DFT results

| Crystal | Symmetry | Case | Method | Remark | Result | observed |
|---|---|---|---|---|---|---|
| Li(NH3)At | P21 | - | r2SCAN shifted to the HSE06 gap+SOC | - | photon energy at which the direct absorption coefficient reaches 1 μm⁻¹ 3.48 eV; calculated absorption onset energy minus bandgap 0.06 eV; photon energy at which the direct absorption coefficient reaches 10 μm⁻¹ 4.46 eV; direct absorption coefficient at 589 nm 0.00 per μm; ideal solar cell efficiency for a 0.5 μm thick absorber with direct absorption only 1.4 % | - |
| CuAlSnSe4 | I-4 | self-trapped hole | r2SCAN+rVV10 | no self-trapped carrier was found | polaron stabilization energy 0.00 eV | - |
| Sc5Zr | P-62m | - | DFT (r2SCAN) | - | worst-axis ρ_0λ 36.3 ×10⁻¹⁶ Ω m²; charge-current spin polarization P_j -13 % | - |
| amorphous Al2SiO5 | - | As-on-Al substitution, arithmetic mean over sites | hybrid DFT (HSE06) | this method missed its lab check; a learned potential made the glass; HSE06 spreads holes too much in silica; often inside a band | vertical defect level above E_v, charge state +1 to +2 -0.12 eV; vertical transition level (+1 → +2), depth below the conduction band minimum 5.85 eV | - |
| SrIrF6 | R-3 | - | DFT (r2SCAN) | - | magnetic moment on the iridium atom 0.52 μB; magnetic moment on the fluorine atom 0.04 μB | - |
| Sr2Ti2P2OF2 | I4/mmm | - | DFT-PBEsol | - | ΔH_f -2.5 eV per atom | - |
| Y3Ir3Ga | Cmcm | - | DFT (r2SCAN) | - | optical dielectric constant (real part, 633 nm) -3.1; ε″(633 nm) 17 | - |
| zinc blende BeTe | - | - | DFT-PBEsol | - | bulk modulus B_0 60 GPa | bulk modulus = 66.8 GPa (zinc blende (B3), powder, 300 K) |
| crystalline W3NbC4 electrode on HfO2, interfacial oxygen 4.5 nm⁻² | - | - | r2SCAN with HSE06 band edges | a learned potential made the glass; doubtful | p-type barrier height 3.599 eV | - |
| C20H28MnNa2O26 | C2/m | - | r2SCAN+U+rVV10 | - | splitting between the top valence band and the next same-spin band 0.07 eV; absolute VBM↑–VBM↓ separation 1.39 eV | - |
| Pd6Ga2As | P-62m | - | DFT (r2SCAN) | - | L* value 81; CIELAB a* -4; yellowness (b*) 6; C*_ab 7 | - |
| InAl2P3 | Cc | face: (3 3 -1) | a learned potential, on slabs that it relaxed and DFT didn't | - | mean surface energy γ of the equilibrium morphology (slabs relaxed by ML force field, not by DFT) 1.07 J m⁻²; area fraction of the dominant facet family in the Wulff shape (MLIP-relaxed slabs, no DFT relaxation) 32 %; flatness of the equilibrium crystal shape from slabs relaxed with a machine-learning potential rather than DFT 1.03; elongation of the Wulff construction from slabs optimized with a machine learning interatomic potential but not with DFT 1.01; ECS sphericity from MLFF-relaxed slabs without DFT relaxation 0.905; A_{33−1}/A_total in the Wulff construction (slabs relaxed by MLIP, not by DFT) 32 % | - |
| Na2CdCl4 | Pbam | - | DFT (r2SCAN) | - | bulk modulus divided by modulus of rigidity 2.35; longitudinal sound velocity 3.86 km/s; shear wave velocity 2.01 km/s; average sound velocity 2.25 km/s; Debye temperature (Θ_D) 234 K; lower limit of lattice thermal conductivity 0.53 W/m·K | - |
| Pt3Co3Ni4 | P3m1 | on the lattice of Fe3Co3Ni4 | DFT-PBEsol | - | ⟨d_NN⟩ 2.374 Å; mean bond length between the Pt site and its 12 nearest neighbours 2.552 Å | - |
| CsAg2YCl6 | R-3 | - | GW (G0W0 from HSE06) | - | calculated bandgap 5.9 eV | - |
| Fe3Ir4Cu | P4/mmm | - | DFT (LDA) | not the ground state | net magnetization 0.7 μB per atom | - |
| RuC4O4 | Ibam | - | r2SCAN+rVV10 | - | m_h* (∥ c) 1.1 m_0; effective mass of holes in the a direction 7.5 m_0; hole effective mass along b 8.2 m_0 | - |
| La3Pd2Ga9 | Immm | - | DFT (r2SCAN) | - | N(E_F) 0.28 per eV per atom | - |
| Y5RuRh4 | P4/mmm | - | DFT (r2SCAN) | - | optical dielectric constant (real part, 633 nm) -4.3; ε″(633 nm) 9.8 | - |
| YScSe2 | R3m | (11-20) slab, 3.8 Å thick film | DFT-PBEsol | - | average DOS within approximately ±0.2 eV of the Fermi level 0.906 states/eV per atom | - |
| GeTe | P3m1 | - | r2SCAN+rVV10 | without LO-TO splitting | highest Γ-point phonon frequency 215 cm^-1 | GeTe (rhombohedral, R3m): highest zone-centre phonon = 140 cm⁻¹ (A1 mode, Raman) |
| FeNiGe | F-43m | - | DFT (r2SCAN) | - | ΔH_f -0.1 eV per atom | - |
| RuO4 | I-42m | 6 GPa | HSE06+D3 | without LO-TO splitting | highest Γ-point phonon frequency 1018 cm^-1 | - |
| Ti4Fe8GeSi3 | R-3m | - | DFT (r2SCAN) | - | electron DOS effective mass 9.1 m_0; effective density of states at the conduction band edge at 300 K 6.9e+20 per cm³; energy separation to the next conduction band 0.00 eV; effective mass of holes 0.61 m_0; valence band DOS mass 1.1 m_0; VB effective density of states at 300 K 2.8e+19 per cm³ | - |